Within r²SCAN+rVV10, C14H11ClN2OS in P-1, No. 2 is found to have an electron effective mass at 18° from the normal to the ab plane of 2.0 mₑ, an electron mass 24° off the a-axis of 11 mₑ and an electron effective mass at 7° from the b axis of 36 mₑ.
Nd4 O4 Se3 in Amm2, No. 38 was studied in r²SCAN, where its electron effective mass along a equals 0.095 mₑ, its electron effective mass along b equals 1.8 mₑ and its conduction-band effective mass along c equals 3.6 mₑ.
Pr2CoPtO6 in P21/c was studied in r²SCAN+U, where its electron effective mass along b equals 1.7 mₑ, its electron mass 12° off the a-axis equals 2.5 mₑ and its electron effective mass at 12° from the normal to the ab plane equals 4.6 mₑ.
NdCrO4Cl in C2/m was studied in r²SCAN, where its electron effective mass at 19° from the c axis equals 2.0 mₑ, its effective mass of conduction electrons along a direction inclined 19° to the reciprocal lattice vector a* equals 2.9 mₑ and its electron effective mass along b equals 3.9 mₑ.
Within r²SCAN, Ca1 Na1 O4 V1 in Cmcm, No. 63 is found to have a conduction-band effective mass along c of 3.6 mₑ, an electron effective mass along a of 4.7 mₑ and an electron effective mass along b of 4.7 mₑ.
C32H36N8O2Tl2 in P-1, No. 2 was studied in r²SCAN+rVV10, where its electron effective mass at 15° from the c axis equals 6.3 mₑ, its effective mass of conduction electrons along a direction inclined 10° to the reciprocal lattice vector a* equals 8.3 mₑ and its electron effective mass at 7° from the b axis equals 22 mₑ.
Within r²SCAN, Sr2MnS2F2 in P-4m2 is found to have an electron effective mass in the ab plane of 0.84 mₑ and a conduction-band effective mass along c of 7.7 mₑ.
C2 K2 O6 Pd1 in C2/m, No. 12 was studied in r²SCAN, where its electron effective mass along b equals 0.34 mₑ and its conduction-band effective mass along c equals 3.9 mₑ.
O11 Pd4 Sr4 in Pm, No. 6 was studied in r²SCAN, where its electron effective mass along b equals 0.63 mₑ, its effective mass m_n* for electrons 5° away from [10−1] equals 5.7 mₑ and its effective mass m_n* for electrons 4° away from [101] equals 6.3 mₑ.
Within r²SCAN, Na3PaTi2S6 in C2/m is found to have an electron effective mass along b of 3.8 mₑ, an electron mass 12° off the a-axis of 4.7 mₑ and an electron effective mass at 12° from the normal to the ab plane of 14 mₑ.
Er1 K3 Se6 Sm2 in C2/m, No. 12 was studied in r²SCAN+rVV10, where its electron effective mass along a equals 0.46 mₑ, its electron effective mass along b equals 0.46 mₑ and its electron effective mass perpendicular to the ab plane equals 0.72 mₑ.
B6 Ba2 Cd1 O12 in R-3, No. 148 was studied in r²SCAN, where its electron effective mass in the ab plane equals 0.65 mₑ and its conduction-band effective mass along c equals 0.45 mₑ.
Within r²SCAN+rVV10, C10H11BrClNO3 in P2_1, No. 4 is found to have an electron effective mass along b of 2.9 mₑ and a conduction-band effective mass along c of 9.1 mₑ.
Experiment gives CuInS2 (I-42d) an electron mass of 0.16 m_e. CuInS2 (copper indium sulfide) in Pna2_1, No. 33 was studied in r²SCAN, where its conduction-band effective mass along c equals 0.098 mₑ, its electron effective mass along b equals 0.11 mₑ and its electron effective mass along a equals 0.11 mₑ.
Ba2 F6 Ni1 in P-3m1, No. 164 was studied in r²SCAN+U, where its electron effective mass in the ab plane equals 21 mₑ.
Within r²SCAN, BaAlSi4O3N5 in Cmc21 is found to have a conduction-band effective mass along c of 0.63 mₑ, an electron effective mass along b of 0.67 mₑ and an electron effective mass along a of 0.68 mₑ.
Within r²SCAN, Ca3 O9 Si2 Sn1 in P2_1/c, No. 14 is found to have an effective mass of conduction electrons along a direction inclined 24° to the reciprocal lattice vector a* of 0.53 mₑ, an electron effective mass along b of 0.54 mₑ and an effective mass m_n* for electrons 11° away from [10−1] of 0.60 mₑ.
Within r²SCAN, B3 Ca4 Nd1 O10 in Cm, No. 8 is found to have a conduction-band effective mass along c of 0.53 mₑ, an electron effective mass along b of 1.2 mₑ and an effective mass of electrons normal to the (100) plane of 4.1 mₑ.
Within r²SCAN, PuNbO6 in R-3 is found to have an electron effective mass in the ab plane of 1.3 mₑ and a conduction-band effective mass along c of 1.1 mₑ.
Within r²SCAN+U, Cr2 Mn3 Ni1 O24 P6 in P1, No. 1 is found to have an effective mass m_n* for electrons 13° away from [01−1] of 7.5 mₑ, an effective mass m_n* for electrons 26° away from [1−1−1] of 15 mₑ and an effective mass m_n* for electrons 4° away from [110] of 22 mₑ.
EuAl2S4 (europium thioaluminate) in Cccm, No. 66 was studied in r²SCAN, where its electron effective mass along a equals 0.52 mₑ, its electron effective mass along b equals 0.53 mₑ and its conduction-band effective mass along c equals 1.5 mₑ.
Within r²SCAN, Ba3 O9 Sc4 in R-3, No. 148 is found to have an electron effective mass in the ab plane of 3.0 mₑ and a conduction-band effective mass along c of 1.6 mₑ.
LiNbO2F2 in P21/c was studied in r²SCAN, where its electron effective mass along b equals 2.2 mₑ, its electron effective mass at 2° from the c axis equals 11 mₑ and its effective mass of conduction electrons along a direction inclined 2° to the reciprocal lattice vector a* equals 22 mₑ.
Ba1 Ca2 Mo1 O6 in R-3, No. 148 was studied in r²SCAN, where its electron effective mass in the ab plane equals 1.5 mₑ and its conduction-band effective mass along c equals 1.8 mₑ.
Within r²SCAN+rVV10, Ba2 Bi2 O2 S3 in C2/m, No. 12 is found to have an electron effective mass along b of 0.17 mₑ, an effective mass m_n* for electrons 11° away from [101] of 2.2 mₑ and an effective mass m_n* for electrons 12° away from [10−1] of 5.6 mₑ.
Ag1 Ba2 In1 Te5 in Cmc2_1, No. 36 was studied in r²SCAN+rVV10, where its electron effective mass along a equals 0.27 mₑ, its conduction-band effective mass along c equals 0.69 mₑ and its electron effective mass along b equals 2.1 mₑ.
Na4VO4 in P-1 was studied in r²SCAN+U, where its effective electron mass at 17° to the b* axis equals 0.69 mₑ, its effective mass m_n* for electrons 16° away from [101] equals 0.83 mₑ and its effective mass m_n* for electrons 22° away from [10−1] equals 0.98 mₑ.
Within r²SCAN, H8 La2 Mg1 in Immm, No. 71 is found to have a conduction-band effective mass along c of 0.38 mₑ, an electron effective mass along b of 0.67 mₑ and an electron effective mass along a of 0.69 mₑ.
F7 I1 Xe1 in I4/m, No. 87 was studied in r²SCAN+rVV10, where its electron effective mass in the ab plane equals 2.7 mₑ.
Within r²SCAN, NaZnZr2F11 in C2/m is found to have a conduction-band effective mass along c of 1.9 mₑ.
Tl4Dy3TmS8 in R-3m was studied in r²SCAN+rVV10, where its electron effective mass in the ab plane equals 1.2 mₑ and its conduction-band effective mass along c equals 0.68 mₑ.
ordered Mg0.75Zn0.25O in Pmmm, No. 47 was studied in r²SCAN, where its conduction-band effective mass along c equals 0.34 mₑ, its electron effective mass along a equals 0.35 mₑ and its electron effective mass along b equals 0.35 mₑ.